DFT results

1T-TiSe2 in P-3m1 by rVV10 -> volume 22.4 Å³ per atom [experimental value: volume 21.80 Å³/atom (diffraction)]
WAs in Pnma, +3% biaxial strain in the (001) plane by r2SCAN meta-GGA -> volume 16.9 Å³ per atom
alpha′-Ag3In by HSE03 -> volume 18.7 Å³ per atom [experimental value: volume 17.79 Å³/atom (diffraction)]
monoclinic strontium nickelate in C2/m, no. 12 by r²SCAN+U+rVV10 -> volume 11.4 Å³ per atom